Within GGA-PBEsol, the cubic Ti2Co6B(111) surface [No. 225] (12.5 Å thick film) is found to have a net magnetization of 0.32 μB/atom.
orthorhombic K3Pt2O4 [No. 63] was studied in r²SCAN, where its net magnetization equals 0.11 μB/atom.
Within r2SCAN+U, monoclinic Cs2UBr5F [No. 8] is found to have a net magnetization of 0.22 μB/atom.
Within r2SCAN+U, monoclinic Y2MgCoO6 [No. 14] is found to have a net magnetization of 0.00 μB/atom.
tetragonal CaIr4B4 [No. 86] was studied in GGA-PBEsol, where its net magnetization equals 0.00 μB/atom.
Hf5Ta2N10 [C2/m] was studied in r²SCAN, where its net magnetization equals 0.00 μB/atom.
the hexagonal TiCu2(10-10) surface [No. 194] (12.5 Å thick film) was studied in r²SCAN, where its net magnetization equals 0.56 μB/atom.
Within r2SCAN+rVV10, CuAu-type NaBi is found to have a net magnetization of 0.00 μB/atom.
Within r²SCAN, tetragonal Mg5AgGa2 [No. 140] is found to have a net magnetization of 0.00 μB/atom.
Within HSEsol, tetragonal VZn5Ag2 [No. 139] is found to have a net magnetization of 0.18 μB/atom.
orthorhombic Gd3AsO7 [No. 62] was studied in r²SCAN (remark: the magnetic order is undecided), where its net magnetization equals 0.00 μB/atom.
Within r2SCAN+rVV10, tetragonal Np2O2IBr [No. 99] is found to have a net magnetization of 1.33 μB/atom.
Within HSE, CrTe2 [Pnnm] (+1% biaxial strain in the (001) plane) (remark: not the ground state) is found to have a net magnetization of 0.00 μB/atom. Experimentally, unstrained CrTe2 (P-3m1) has a saturation moment per atom of 0.7 μB (magnetisation).
Within r²SCAN, Sc6NiRh [I4/mmm] is found to have a net magnetization of 0.50 μB/atom.
Within r²SCAN, monoclinic iridium diboride (IrB2) [No. 12] is found to have a net magnetization of 0.00 μB/atom.
orthorhombic ZrCoAs [No. 62] was studied in r²SCAN, where its net magnetization equals 0.00 μB/atom.
Within GGA-PBEsol, Fe2PdMn6 [C2/m] (+1.6% biaxial strain in the (001) plane) (remark: not the ground state; doubtful) is found to have a net magnetization of 0.18 μB/atom.
ilmenite-type CuVO3 [R-3] was studied in r2SCAN+U, where its net magnetization equals 0.00 μB/atom.
Within r2SCAN+D3(BJ), monoclinic HfTaV2S8 [No. 10] is found to have a net magnetization of 0.24 μB/atom.
Within r2SCAN+rVV10, cubic La3S4 [No. 220] is found to have a net magnetization of 0.00 μB/atom.
face-centered cubic gadolinium metal was studied in r²SCAN, where its net magnetization equals 0.00 μB/atom. Measurements on Gd (P63/mmc) find a saturation moment per atom of 7.6 μB.
Within r2SCAN+rVV10, rhombohedral K3Pu3SnS8 [No. 166] is found to have a net magnetization of 0.98 μB/atom.
Within r²SCAN, orthorhombic Ti2AsH [No. 63] is found to have a net magnetization of 0.00 μB/atom.
Within r2SCAN+rVV10, rhombohedral Ca3PuBr8 [No. 166] is found to have a net magnetization of 0.50 μB/atom.